Simulation summary

formula; symmetry; case; theory; result; experimental value
Pt2SnO6; C2/m; at 600 K; r2SCAN+rVV10; "κL 26 W/mK; κ_lat without phonon-isotope scattering 26 W/mK; phonon thermal conductivity κph in grains of size 100 nm 17 W/mK; lattice contribution to the thermal diffusivity 8.3 mm²/s; constant-volume heat capacity 3.14 MJ/(m³ K); anharmonic phonon line width in % of frequency (heat-capacity-weighted average) 1.1"; -
rhombohedral AlCr3VS8 (aluminum chromium vanadium sulfide); #160; 600 K; r²SCAN; "κ_lat (a axis) 4.1 W/mK; κL,b 4.1 W/mK; κ_lat (c axis) 3.5 W/mK"; -
hexagonal Nd3BeCrS7 (neodymium beryllium chromium sulfide); #173; 300 K; r²SCAN; "κ_lat (a axis) 1.9 W/mK; κL,b 1.9 W/mK; κ_lat (c axis) 3.9 W/mK"; -
orthorhombic La2MnN3 (lanthanum manganese nitride); #71; 600 K; r²SCAN; "κL 4.8 W/mK; κ_lat without phonon-isotope scattering 4.8 W/mK; phonon thermal conductivity κph in grains of size 100 nm 3.9 W/mK; lattice contribution to the thermal diffusivity 1.9 mm²/s; constant-volume heat capacity 2.59 MJ/(m³ K); anharmonic phonon line width in % of frequency (heat-capacity-weighted average) 3.8"; -
Y4C7; P21/c; at 300 K; r²SCAN; "κL 5.0 W/mK; κ_lat without phonon-isotope scattering 5.0 W/mK; phonon thermal conductivity κph in grains of size 100 nm 3.3 W/mK; lattice contribution to the thermal diffusivity 2.4 mm²/s; constant-volume heat capacity 2.06 MJ/(m³ K); anharmonic phonon line width in % of frequency (heat-capacity-weighted average) 1.4"; -
rhombohedral Mo1 O6 Te1; #148; 300 K; r²SCAN; "κ_lat (a axis) 18 W/mK; κL,b 18 W/mK; κ_lat (c axis) 25 W/mK"; -
Mn3(BO3)2; Pnnm; at 300 K; r2SCAN+U; "κL 4.2 W/mK; κ_lat without phonon-isotope scattering 4.4 W/mK; phonon thermal conductivity κph in grains of size 100 nm 3.2 W/mK; lattice contribution to the thermal diffusivity 1.6 mm²/s; constant-volume heat capacity 2.69 MJ/(m³ K); anharmonic phonon line width in % of frequency (heat-capacity-weighted average) 2.8"; -
monoclinic B6 Na2 O11 Zn1; #15; 300 K; r²SCAN; "κL 1.2 W/mK; κ_lat without phonon-isotope scattering 1.2 W/mK; phonon thermal conductivity κph in grains of size 100 nm 1.2 W/mK; constant-volume heat capacity 2.24 MJ/(m³ K)"; -
trigonal K2PtC2 (potassium platinum carbide); #164; 600 K; r²SCAN; "κ_lat (a axis) 1.1 W/mK; κL,b 1.1 W/mK; κ_lat (c axis) 9.1 W/mK"; -
orthorhombic Sr2BiAlSe5 (strontium bismuth aluminum selenide); #36; 600 K; r2SCAN+rVV10; "κ_lat (a axis) 1.2 W/mK; κL,b 0.48 W/mK; κ_lat (c axis) 0.54 W/mK"; -
defect chalcopyrite HgGa2S4; I-4; at 300 K; r²SCAN; "κL 2.4 W/mK; κ_lat without phonon-isotope scattering 2.4 W/mK; phonon thermal conductivity κph in grains of size 100 nm 1.3 W/mK; lattice contribution to the thermal diffusivity 1.5 mm²/s; constant-volume heat capacity 1.63 MJ/(m³ K); anharmonic phonon line width in % of frequency (heat-capacity-weighted average) 2.0"; -
monoclinic RbKAgF6 (rubidium potassium silver fluoride); #8; 300 K; r²SCAN; "κ_lat (a axis) 0.93 W/mK; κL,b 0.98 W/mK; κ_lat (c axis) 0.69 W/mK"; -
orthorhombic MgZnF4 (magnesium zinc fluoride); #30; 600 K; r²SCAN; "κ_lat (a axis) 3.4 W/mK; κL,b 3.1 W/mK; κ_lat (c axis) 3.5 W/mK"; -
rhombohedral HfZr3S8 (hafnium zirconium sulfide); #166; 300 K; r2SCAN+rVV10; "κ_lat (a axis) 10 W/mK; κL,b 10 W/mK; κ_lat (c axis) 1.7 W/mK"; -
monoclinic CuNb3O8 (copper niobium oxide); #14; 300 K; r²SCAN; "κ_lat (a axis) 1.9 W/mK; κL,b 2.5 W/mK; κ_lat (c axis) 1.7 W/mK"; -
monoclinic Co2 O8 Te3; #15; 300 K; r2SCAN+U; "κ_lat (a axis) 2.7 W/mK; κL,b 2.4 W/mK; κ_lat (c axis) 2.8 W/mK"; -
monoclinic Bi1 In1 S2 Se1; #11; 300 K; r2SCAN+rVV10; "κL 1.1 W/mK; κ_lat without phonon-isotope scattering 1.1 W/mK; phonon thermal conductivity κph in grains of size 100 nm 0.89 W/mK; lattice contribution to the thermal diffusivity 0.76 mm²/s; constant-volume heat capacity 1.50 MJ/(m³ K); anharmonic phonon line width in % of frequency (heat-capacity-weighted average) 4.4"; -
monoclinic ZrV2Se4 (zirconium vanadium selenide); #8; 300 K; r²SCAN; "κ_lat (a axis) 4.8 W/mK; κL,b 6.5 W/mK; κ_lat (c axis) 4.4 W/mK"; -
triclinic Zr2MoO6 (zirconium molybdenum oxide); #2; 600 K; r2SCAN+U; "κL 8.4 W/mK; κ_lat without phonon-isotope scattering 8.5 W/mK; phonon thermal conductivity κph in grains of size 100 nm 6.3 W/mK; lattice contribution to the thermal diffusivity 2.5 mm²/s; constant-volume heat capacity 3.37 MJ/(m³ K); anharmonic phonon line width in % of frequency (heat-capacity-weighted average) 3.1"; -
rhombohedral Cs4CaMg3F12 (cesium calcium magnesium fluoride); #166; 600 K; r²SCAN; "κ_lat (a axis) 0.96 W/mK; κL,b 0.96 W/mK; κ_lat (c axis) 1.5 W/mK"; -
Ba2OI2; Ibam; at 300 K; r2SCAN+rVV10; "κ_lat (a axis) 0.68 W/mK; κL,b 0.66 W/mK; κ_lat (c axis) 1.7 W/mK"; -
tetragonal LaMg2H7 (lanthanum magnesium hydride); #92; 300 K; r²SCAN; "κL 6.0 W/mK; κ_lat without phonon-isotope scattering 6.1 W/mK; phonon thermal conductivity κph in grains of size 100 nm 3.9 W/mK; lattice contribution to the thermal diffusivity 3.1 mm²/s; constant-volume heat capacity 1.97 MJ/(m³ K); anharmonic phonon line width in % of frequency (heat-capacity-weighted average) 2.8"; -
monoclinic S3 Sb2; #12; 300 K; r2SCAN+rVV10; "κL 2.0 W/mK; κ_lat without phonon-isotope scattering 2.0 W/mK; phonon thermal conductivity κph in grains of size 100 nm 1.6 W/mK; lattice contribution to the thermal diffusivity 1.3 mm²/s; constant-volume heat capacity 1.51 MJ/(m³ K); anharmonic phonon line width in % of frequency (heat-capacity-weighted average) 4.5"; S3 Sb2 (Pnma): thermal conductivity 1.3 W/(m K) (300 K)
KSbO3; Fd-3m; at 300 K; r²SCAN; "κL 3.3 W/mK; κ_lat without phonon-isotope scattering 3.3 W/mK; phonon thermal conductivity κph in grains of size 100 nm 2.9 W/mK; lattice contribution to the thermal diffusivity 1.5 mm²/s; constant-volume heat capacity 2.23 MJ/(m³ K); anharmonic phonon line width in % of frequency (heat-capacity-weighted average) 2.9"; -